First-principles data

The C–C complex (C_N–C_N) in β-Si3N4 was studied in DFT-r2SCAN, where its metastable transition level above valence band (0/-1) equals 3.07 eV and its metastable transition level above valence band (-1/-2) equals 2.29 eV.
As measured, GaAs (F-43m) has a pressure slope of the gap of 115 meV/GPa and a bulk modulus of 74.8 GPa. WZ GaAs was studied in DFT-r2SCAN, where its gap slope with pressure equals 110 meV/GPa, its calculated gap slope with log volume equals -7.90 eV, its calculated least direct gap slope with log volume equals -7.90 eV and its hydrostatic bulk modulus equals 72.1 GPa.